Task: estimate the HSEsol result for a 2D slab of ordered In0.5Ga0.5Se0.5Te0.5 (bilayer, parallel stacking, Te over In).
Answer: calculated band gap 1.61 eV

Q: What does B3LYP give for galena (PbS) (Fm-3m) (+3.6% biaxial strain in the (001) plane, other dimensions held)?
A: The calculated band gap is 1.66 eV.
Experimentally, unstrained PbS (Fm-3m) has a band gap of 0.39 eV (300 K).

Q: What does HSE give for NaBe2(BO3)F2 (C2)?
A: The calculated band gap is 7.92 eV.

Q: What does HSE give for CsRbO (F-43m)?
A: The calculated band gap is 1.52 eV.

Task: estimate the PBE0 result for strontium oxide (SrO) (P6_3/mmc).
Answer: calculated band gap 5.41 eV
Measurements on SrO (Fm-3m) find a band gap of 5.8 eV.

Q: What does r²SCAN give for Li2In3 (P4/nmm)?
A: The calculated band gap is 0.00 eV.

Task: estimate the GGA-PBE result for ZrMn2Si2 (I4/mmm).
Answer: calculated band gap 0.00 eV

Task: estimate the GGA-PBE result for Cd2Zn3S3Te2 (R3m) (-1% biaxial strain in the (11-20) plane).
Answer: calculated band gap 0.00 eV

Q: What does HSEsol give for Au3InCl6 (R-3)?
A: The calculated band gap is 3.69 eV.

Task: estimate the HSE06@PBE result for ordered LiTa0.5Nb0.5O3 (Fm-3m) (at a pressure of 10 GPa).
Answer: calculated band gap 3.93 eV

Q: What does GGA-PBE give for B1 lead selenide?
A: The calculated band gap is 0.27 eV.
As measured, it has a band gap of 0.27 eV (cubic, 300 K).

Task: estimate the G0W0 with spin-orbit coupling result for boron nitride (BN) (P-6m2).
Answer: calculated band gap 6.56 eV
As measured, BN (P-6m2) has an optical gap of 6.04 eV (deep-UV cryogenic micro-photoluminescence of the exciton).

Q: What does r²SCAN give for GdLu2Co6 (P-1)?
A: The calculated band gap is 0.00 eV.

Task: estimate the HSE06@PBE result for Cd2SSe (P-4m2) (-1.6% biaxial strain in the (001) plane).
Answer: calculated band gap 1.60 eV

Task: estimate the r2SCAN+U result for CsMoF4 (P4/mmm).
Answer: calculated band gap 3.98 eV

Task: estimate the MS2 result for TaN (P-62m).
Answer: calculated band gap 0.00 eV
In the lab, it shows a band gap of 0 eV (ε, hexagonal, a metal, no gap).

Q: What does HSE give for CaGaBr3 (R-3)?
A: The calculated band gap is 4.10 eV.

Task: estimate the r2SCAN+rVV10 result for Sn3Te2Br2 (R-3m).
Answer: calculated band gap 0.82 eV

Task: estimate the HSE06@PBE result for a CsGaS2-mC16(001) slab (C2/c) (11.0 Å thick).
Answer: calculated band gap 3.82 eV

Q: What does r²SCAN give for NbVCN (P3m1)?
A: The calculated band gap is 0.00 eV.

Task: estimate the r²SCAN result for B2 ZrRh.
Answer: calculated band gap 0.00 eV
When ZrRh (phase not stated) is measured, the band gap is 0 eV (a metal, no gap).

Q: What does HSE give for antimony phosphate (SbPO4) (P2_1/m)?
A: The calculated band gap is 5.50 eV.

Task: estimate the G0W0 with spin-orbit coupling result for hexagonal potassium bismuthide (P6_3/mmc).
Answer: calculated band gap 0.36 eV

Task: estimate the RPBE result for FeWSi2 (Amm2).
Answer: calculated band gap 0.00 eV